Simulation summary

La2RhTe (space group R-3m) / r²SCAN+rVV10 / unscreened free-electron (Drude) plasma energy 3.59 eV / lowest principal unscreened plasma frequency 3.47 eV / energy of the lowest-lying plasmon 11.57 eV / fraction of incident sunlight absorbed by an opaque specimen 60 % / daylight transmittance of a 10 nm film 34 % / spectral width of the indefinite-permittivity range 0.00 eV
Ti3S5Se (space group Cm) / r²SCAN+D3(BJ) / lowest Γ-point phonon frequency excluding acoustic modes (imaginary reported as negative) 80.45 cm^-1
AgNiFeF6 (space group P-31c) / r²SCAN+U / mean Bader basin volume V_Bader of Ag 20.1 Å³ / mean Bader basin volume V_Bader of Ni 8.9 Å³ / mean Bader basin volume V_Bader of Fe 7.3 Å³ / mean Bader basin volume V_Bader of F 14.4 Å³
La3ScGa2 (space group Ibam) / r²SCAN / occupation n_4s per Ga atom 1.2 / EF-referenced center of mass of the occupied Ga 4s partial DOS -5.84 eV / occupation n_4p per Ga atom 2.3 / EF-referenced center of mass of the occupied Ga 4p partial DOS -1.25 eV
Ti6O (space group P-31c) / r²SCAN / ε1 at 633 nm 3.9 / imaginary relative permittivity (2nk) at 633 nm 26
CSe2 (space group Pbcn), at 6 GPa / r²SCAN+D3(BJ) / average volume per atom 21 Å³ per atom
rhombohedral Zr3O(10-11)/orthorhombic ZrPtGe(100) interface / r²SCAN+rVV10 / work of separation 3.33 J m-2 / shortest nearest-neighbor distance across the interface 2.56 Å / work function difference (Zr3O minus ZrPtGe) -1.83 eV
C5H15B10IO2 (space group P-1) / r²SCAN+rVV10 / I-site Vzz 78.0 ×10²¹ V/m² / quadrupole asymmetry parameter for iodine 0.03 / I quadrupolar coupling magnitude 1297 MHz / maximum iodine nuclear quadrupole resonance (NQR) frequency 389 MHz
Ag2HgSiTe3Se (space group Cm), Hg-on-Ag antisite (HgAg) / a hydrogen-like model (on r²SCAN+rVV10's band mass) (remark: a hydrogen-like estimate) / donor level below the CBM (DD-RSH-CAM) 0.01 eV / min(ET − EV, EC − ET) for the deepest defect level in DD-RSH-CAM 0.01 eV
KGeON (space group Pca21) / r²SCAN (remark: signs depend on the cell's orientation) / second-order nonlinear coefficient d33 2.94 pm/V / second-order nonlinear coefficient d31 -1.08 pm/V / second-order nonlinear coefficient d32 -0.61 pm/V
tetragonal CsAgCl2, p-type carriers / r²SCAN + SOC / maximum PF/τ at 300 K 16 ×10¹⁰ W/(m K² s) / maximum PF/τ at 600 K 30 ×10¹⁰ W/(m K² s) / maximum PF/τ at 900 K 40 ×10¹⁰ W/(m K² s)
FeCr2TiO6 (space group P1) / r²SCAN+U / average spin moment per Fe atom including induced moments 4 Bohr magnetons
ordered Sr0.5Ca1.5LaSbO6 (space group P1) / r²SCAN+rVV10 / average volume per atom 14 Å³ per atom
Sc2Sn3Bi (space group I41/amd) / r²SCAN / shear modulus 31.2 GPa / elastic modulus (E) 80.8 GPa / Poisson's ratio ν 0.30 / crystallographic density Dx 7.34 g cm⁻³ / bulk modulus B 64.8 GPa / universal anisotropy 0.51
Kr (space group Pm-3n), at 1.5 GPa / HSE06+D3 / lowest Γ-point phonon frequency excluding acoustic modes (imaginary reported as negative) 22.68 cm^-1
La3Fe7B2 (space group R-3m) / r²SCAN / ΔEf 0.0 eV atom⁻¹
Sr6TiO8 (space group Fm-3m) / r²SCAN / ΔE(VB1–VB2) 0.00 eV
YZr2Zn (space group Immm) / r²SCAN / mean Bader effective charge QB of Y 1.35 e / mean Bader effective charge QB of Zr 0.09 e / mean Bader effective charge QB of Zn -1.52 e
Ba2BiVO6 (space group Cmc21) / r²SCAN / ΔEf -2.6 eV atom⁻¹
LiNbO2 (space group P63/mmc) / PBEsol / average volume per atom 9 Å³ per atom [expt.: volume 9.66 Å³/atom (diffraction)]
YRu3B2 (space group P6/mmm) / r²SCAN / distance between the nearest ruthenium and boron atoms 2.19 Å / nearest-neighbour Y–Y distance 3.01 Å
Ba2SmReO6 (space group Fm-3m), (111) surface, ending in half a plane of Sm over Ba / r²SCAN / workfunction 2.7 eV
Ni15CuSb4 (space group P4/mmm) / r²SCAN / electronic DOS at the Fermi energy 0.52 per eV per atom
K3ScOs2O9 (space group P-3m1) / r²SCAN / occupation n_3p per K atom 5.9 / EF-referenced center of mass of the occupied K 3p partial DOS -12.65 eV / occupation n_3d per Sc atom 1.3 / EF-referenced center of mass of the occupied Sc 3d partial DOS -4.03 eV / occupation n_5d per Os atom 5.1 / EF-referenced center of mass of the occupied Os 5d partial DOS -5.57 eV
TiTa8Nb2 (space group C2/m) / r²SCAN / plasma frequency ωp 5.12 eV / root mean square (RMS) electron velocity on the Fermi surface 3.67 ×10⁵ m/s / ρ·λ 7.39 ×10⁻¹⁶ Ω m² / lowest plasma frequency ωp 4.31 eV / Drude plasma energy (maximum over directions) 6.31 eV / ρλ product along the best axis 4.87 ×10⁻¹⁶ Ω m²
ordered Mg0.5Zn0.5O (space group R3m), +2.4% biaxial strain in the (10-10) plane / HSE06 / theoretical min. direct gap 3.080 eV [expt.: Mg0.5Zn0.5O (alloy, P63mc): band gap 4.5 eV (film)]
Pd8PtIn2 (space group C2/m) / r²SCAN / (ρλ)_max (worst transport axis) 18.4 ×10⁻¹⁶ Ω m²
Tl2Sb2O(PO4)2 (space group C2/c) / r²SCAN / average volume per atom 19 Å³ per atom
AgIn3Sb2Te2 (space group P-4m2) / HISS+SOC / theoretical min. direct gap 0.537 eV / harmonic mean of the directional hole effective masses 0.095 m0
RbYNiS3 (space group P21/m) / r²SCAN+rVV10 / mean Bader effective charge QB of Rb 0.83 e / mean Bader effective charge QB of Y 2.01 e / mean Bader effective charge QB of Ni 0.65 e / mean Bader effective charge QB of S -1.16 e
Sr2RuNbO6 (space group P-62c) / r²SCAN+DMFT at 600 K / minimum of the magnetic-ion character at the VBM and at the CBM (DMFT, 0 if gapless or if the gap is set by a wide band) 0.00 %
Zn3Cu (space group I4/mmm), on the lattice of Au3Cu / HSE06 / lowest Γ-point phonon frequency excluding acoustic modes (imaginary reported as negative) 72.64 cm^-1